{"formula": "Zr2CP", "sg": "P4/mmm", "xc": "MS0", "DOS near E_F (about ±0.4 eV) [states/eV per atom]": 0.298, "mixing enthalpy with respect to Fm-3m ZrC and Fm-3m ZrP [meV atom⁻¹]": 258.2}
{"formula": "CaMg2Sb2", "sg": "P-3m1", "xc": "HSE06+SOC", "Seebeck coefficient S_a of the undoped material at 600 K [uV/K]": -529, "Seebeck coefficient S_a of the undoped material at 900 K [uV/K]": -384, "Seebeck coefficient S_c of the undoped material at 600 K [uV/K]": 717, "Seebeck coefficient S_c of the undoped material at 900 K [uV/K]": 461}
{"formula": "Mg2IrGa", "sg": "P63/mmc", "xc": "DFT (r2SCAN)", "unsigned quadrupole coupling constant (QCC) of Ga [MHz]": 65.6, "highest Ga NQR frequency [MHz]": 32.8}
{"formula": "L12 YPt3", "sg": "Pm-3m", "measured": "a = 4.076 Å", "xc": "hybrid DFT (HSE06)", "lattice parameter along the a axis [Å]": 4.086}
{"formula": "Gd4GaSbS9", "sg": "Aea2", "xc": "r²SCAN shifted to the HSE06 gap", "direct optical absorption onset E_onset at 1 μm⁻¹ [eV]": 3.20, "computed absorption edge offset above E_g [eV]": 0.09, "direct optical absorption onset E_onset at 10 μm⁻¹ [eV]": 3.39, "α_dir(589 nm) [per μm]": 0.00, "photovoltaic efficiency limit of a 0.5 μm film from direct optical transitions [%]": 2.7}
{"formula": "Y2TeS2", "sg": "Immm", "case": "free carriers (electrons)", "xc": "HSE06+SOC", "Seebeck coefficient at 600 K and a carrier concentration of 1e+18 cm⁻³ [uV/K]": -614, "Seebeck coefficient at 600 K and a carrier concentration of 1e+19 cm⁻³ [uV/K]": -417, "Seebeck coefficient at 600 K and a carrier concentration of 1e+20 cm⁻³ [uV/K]": -235, "Seebeck coefficient at 600 K and a carrier concentration of 1e+21 cm⁻³ [uV/K]": -100}
{"formula": "Ce3(BO3)2Cl3", "sg": "P63/m", "xc": "r²SCAN+U", "O 2p electron count per atom (filled states)": 4.8, "barycentre of the filled part of the O 2p band referenced to the valence band edge E_v [eV]": -4.45, "Cl 3p electron count per atom (filled states)": 5.4, "barycentre of the filled part of the Cl 3p band referenced to the valence band edge E_v [eV]": -3.54}
{"formula": "Sr2ScSbO6", "sg": "I4/m", "case": "(110) in-plane biaxial strain of +0.8%", "xc": "DFT (r2SCAN)", "average volume per atom [A^3/atom]": 13.2}
{"formula": "Ba3Ir2Ga3", "sg": "Cmcm", "xc": "DFT (r2SCAN)", "imaginary part of the dielectric constant due to interband transitions at 0.5 eV": 71, "imaginary part of the dielectric constant due to interband transitions at 0.75 eV": 44, "imaginary part of the dielectric constant due to interband transitions at 1 eV": 24, "imaginary part of the dielectric constant due to interband transitions at 1.25 eV": 19, "imaginary part of the dielectric constant due to interband transitions at 1.5 eV": 20, "imaginary part of the dielectric constant due to interband transitions at 2 eV": 17}
{"formula": "Pb2Se5(311)", "sg": "C2", "xc": "r²SCAN+rVV10", "surface energy γ [J/m2]": 0.30}
{"formula": "Co(H3PO4)2(H2PO4)2", "sg": "P-1", "xc": "r²SCAN+U+rVV10", "44 component of the elastic stiffness tensor in Voigt notation [GPa]": 12.3, "55 component of the elastic stiffness tensor in Voigt notation [GPa]": 12.5, "66 component of the elastic stiffness tensor in Voigt notation [GPa]": 37.1, "14 component of the elastic stiffness tensor in Voigt notation [GPa]": 2.0, "15 component of the elastic stiffness tensor in Voigt notation [GPa]": -0.9, "16 component of the elastic stiffness tensor in Voigt notation [GPa]": 0.5}
{"formula": "Ta3NbCo8Ga4", "sg": "Pm-3m", "case": "(110)-layered antiferromagnetic order", "xc": "MS-B86bl", "remark": "doubtful: the cells may differ in a second way, such as a distortion that only some of them made, so their differences needn't come from the stated change", "DOS near E_F (about ±0.4 eV) [states/eV per atom]": 0.561}
{"formula": "PdInCl6", "sg": "P-1", "xc": "DFT (r2SCAN)", "calculated density [g/cm^3]": 3.881, "mean nearest-neighbor separation [Å]": 2.394, "lattice parameter along the a axis [Å]": 6.091, "unit-cell parameter b [Å]": 6.106, "cell length c [Å]": 6.598, "avg. NN distance at the In site (6 neighbors) [Å]": 2.553}
{"formula": "melt-quenched amorphous ZnZrInOx (Zn:Zr:In = 70:22:8)", "xc": "r²SCAN+rVV10", "remark": "a learned potential made the glass", "mass density (ρ) [g/cm^3]": 5.60}
{"formula": "CaGaN", "sg": "P4/nmm", "xc": "DFT (r2SCAN)", "11 component of the elastic stiffness tensor in Voigt notation [GPa]": 148, "12 component of the elastic stiffness tensor in Voigt notation [GPa]": 40.8, "13 component of the elastic stiffness tensor in Voigt notation [GPa]": 40.9, "33 component of the elastic stiffness tensor in Voigt notation [GPa]": 224, "44 component of the elastic stiffness tensor in Voigt notation [GPa]": 53.5, "66 component of the elastic stiffness tensor in Voigt notation [GPa]": 50.1}
{"formula": "BaSiTe3", "sg": "P-1", "xc": "DFT-PBEsol", "incompressibility [GPa]": 17}
{"formula": "CdGaBiTe", "sg": "R3m", "case": "at the lattice parameters of CdGaSbTe", "xc": "DFT (r2SCAN)", "mean nearest-neighbor separation [Å]": 2.698, "avg. NN distance at the Bi site (4 neighbors) [Å]": 2.739}
{"formula": "Rb5AgI4", "sg": "I4/mmm", "xc": "strained cells' levels (r²SCAN, without spin-orbit coupling)", "deformation potential constant for holes [eV]": 1.0}
{"formula": "SnS3", "sg": "P-421m", "xc": "r²SCAN+rVV10", "total magnetic moment per atom [μB/atom]": 0.00}
{"formula": "RuIn3", "sg": "P42/mnm", "xc": "PET-OMat-S (machine-learned potential)", "min. optical phonon freq. at Γ (imag. as negative) [cm⁻¹]": 48.13}
{"formula": "NiMnSb2O8", "sg": "Cmmm", "xc": "TM", "total magnetic moment per atom [μB/atom]": 0.42}
{"formula": "In2Ga7Sn", "sg": "Cmmm", "xc": "DFT (r2SCAN)", "ρλ figure of merit along the worst transport axis [×10⁻¹⁶ Ω m²]": 14.5}
{"formula": "MgNiAu2", "sg": "P4/mmm", "xc": "DFT (r2SCAN)", "DOS at E_F [per eV per atom]": 0.24}
{"formula": "CuAl (001)/Sr2ZnN2 (001) stack", "xc": "r²SCAN+rVV10 with HSE06 band edges", "remark": "this method failed a lab check: a barrier's change between two metals on one substrate", "electron barrier height [eV]": 0.80, "hole barrier height [eV]": 0.82}
{"formula": "HfCoRhSn", "sg": "F-43m", "xc": "DFT (r2SCAN)", "computed band gap E_g [eV]": 0.00}
{"formula": "La3RhIr", "sg": "C2/m", "xc": "DFT (r2SCAN)", "dip position in the reflection spectrum [nm]": 540, "reflectivity at the dip [%]": 44}
{"formula": "Pt2Ag2B", "sg": "P4/mbm", "xc": "DFT (r2SCAN)", "DOS at E_F [per eV per atom]": 0.13}
{"formula": "ferric tellurite", "sg": "Pnma", "xc": "r²SCAN+U", "energy separation to the next valence band of the same spin [eV]": 0.00}
{"formula": "CsRb2PF6", "sg": "R3", "xc": "SevenNet-0 (machine-learned potential)", "formation enthalpy [eV atom⁻¹]": -2.43}
{"formula": "Rb3NdBi2S6", "sg": "C2/m", "xc": "r²SCAN+rVV10", "Bi–S nearest-neighbor distance [Å]": 2.85, "Nd–S nearest-neighbor distance [Å]": 2.86, "Rb–S nearest-neighbor distance [Å]": 3.30}
{"formula": "Pm2TeS2", "sg": "P-3m1", "xc": "r²SCAN+rVV10 shifted to the HSE06 gap", "remark": "4f levels left out", "computed absorption edge offset above E_g [eV]": 0.51, "direct optical absorption onset E_onset at 10 μm⁻¹ [eV]": 3.25, "α_dir(589 nm) [per μm]": 0.00, "photovoltaic efficiency limit of a 0.5 μm film from direct optical transitions [%]": 5.2}
{"formula": "In8Ga3N11", "sg": "P21", "xc": "DFT (r2SCAN)", "total magnetic moment per atom [μB/atom]": 0.00}